Calculated properties

orthorhombic CoMnSc (Imma, orthorhombic) (+3.38% shear deformation between [010] and [001]) was studied in r²SCAN (remark: not the ground state), where its D(E) averaged from about 0.2 eV below to about 0.2 eV above E_F equals 0.798 states/eV per atom, its spin polarisation near the Fermi level equals -22.75 % and its largest atomic spin magnetic moment equals 1.881 Bohr magnetons.
Within GGA-PBE, rock-salt HfC (Fm-3m) (at 8 GPa) is found to have a D(E) averaged from about 0.2 eV below to about 0.2 eV above E_F of 0.141 states/eV per atom.
Within revPBE, hexagonal C3MoW2 (P-6m2, hexagonal) is found to have a D(E) averaged from about 0.2 eV below to about 0.2 eV above E_F of 0.175 states/eV per atom.
trigonal C2HfNb (P-3m1, trigonal) was studied in GGA-PBEsol, where its D(E) averaged from about 0.2 eV below to about 0.2 eV above E_F equals 0.335 states/eV per atom, its average electron speed at the Fermi level equals 5.262 10⁵ m/s, its G_H equals 156.5 GPa, its Hill Young's modulus E_H equals 389.9 GPa, its elastic modulus C11 equals 474.6 GPa and its elastic modulus C12 equals 134.4 GPa.
Within r²SCAN, the B19 PtTi(100) surface (Pmma, orthorhombic) (t_film = 11.4 Å) is found to have a D(E) averaged from about 0.2 eV below to about 0.2 eV above E_F of 0.851 states/eV per atom.
rhombohedral BMg2Ni3 (R-3m, rhombohedral) (keeping the Mg2Ni3P lattice) was studied in r²SCAN, where its D(E) averaged from about 0.2 eV below to about 0.2 eV above E_F equals 0.490 states/eV per atom, its free-carrier plasma energy averaged over all directions equals 3.725 eV, its basal-plane Drude plasma energy ħω_p equals 2.953 eV, its Drude plasma energy ħω_p along the c axis equals 4.918 eV, its ρ × λ (directional average) equals 14.93 10⁻¹⁶ Ω m² and its basal-plane resistivity scaling figure of merit (ρ_0λ) equals 22.21 10⁻¹⁶ Ω m².
Heusler AlHfNi2 (Fm-3m, cubic) was studied in GGA-PBEsol, where its D(E) averaged from about 0.2 eV below to about 0.2 eV above E_F equals 0.711 states/eV per atom, its average electron speed at the Fermi level equals 3.928 10⁵ m/s, its G_H equals 52.71 GPa, its Hill Young's modulus E_H equals 143.7 GPa, its elastic modulus C11 equals 237.5 GPa and its elastic modulus C12 equals 143.1 GPa.
Within GGA-PBEsol, trigonal AlNiRh (P3m1, trigonal) is found to have a D(E) averaged from about 0.2 eV below to about 0.2 eV above E_F of 0.583 states/eV per atom, an average electron speed at the Fermi level of 4.436 10⁵ m/s, a G_H of 90.60 GPa, a Hill Young's modulus E_H of 235.9 GPa, an elastic modulus C11 of 337.1 GPa and an elastic modulus C12 of 123.5 GPa.
cubic Pd (Fm-3m, cubic) was studied in LDA, where its D(E) averaged from about 0.2 eV below to about 0.2 eV above E_F equals 2.067 states/eV per atom and its average electron speed at the Fermi level equals 3.048 10⁵ m/s.
Within GGA-PBE, rock-salt NZr ((001) in-plane biaxial strain of -2%) is found to have a D(E) averaged from about 0.2 eV below to about 0.2 eV above E_F of 0.327 states/eV per atom, an average electron speed at the Fermi level of 10.15 10⁵ m/s, a free-carrier plasma energy averaged over all directions of 8.947 eV, a basal-plane Drude plasma energy ħω_p of 9.042 eV, a Drude plasma energy ħω_p along the c axis of 8.753 eV and a ρ × λ (directional average) of 6.523 10⁻¹⁶ Ω m². In the lab, NZr (Fm-3m) shows a plasma energy of 7.35 eV (film, 295 K, Drude-Lorentz fit to published optical spectra), a plasma energy of 8.08 eV (film, Drude-Lorentz fit to a published dielectric function) and a plasma energy of 7.66 eV (film, 295 K, Drude-Lorentz fit to published optical spectra).
Within LAK, CsCl-type InPd is found to have a D(E) averaged from about 0.2 eV below to about 0.2 eV above E_F of 0.327 states/eV per atom and an average electron speed at the Fermi level of 10.88 10⁵ m/s.
anti-NiAs-type NNb was studied in revPBE, where its D(E) averaged from about 0.2 eV below to about 0.2 eV above E_F equals 0.210 states/eV per atom and its average electron speed at the Fermi level equals 4.365 10⁵ m/s.
the MnP-type CrP(010) surface (Pnma, orthorhombic) (t_film = 7.5 Å) was studied in r²SCAN (remark: doubtful), where its D(E) averaged from about 0.2 eV below to about 0.2 eV above E_F equals 0.948 states/eV per atom.
Within GGA-PBE, cubic Al2Sn (Fm-3m, cubic) (keeping the Mg2Sn lattice) (remark: doubtful) is found to have a D(E) averaged from about 0.2 eV below to about 0.2 eV above E_F of 0.232 states/eV per atom.
Within MS2, tetragonal C2TiV (P4/mmm, tetragonal) is found to have a D(E) averaged from about 0.2 eV below to about 0.2 eV above E_F of 0.398 states/eV per atom and an average electron speed at the Fermi level of 4.685 10⁵ m/s.
Within PBE+SOC, Heusler GeLiPd2 is found to have a D(E) averaged from about 0.2 eV below to about 0.2 eV above E_F of 0.428 states/eV per atom and an average electron speed at the Fermi level of 7.411 10⁵ m/s.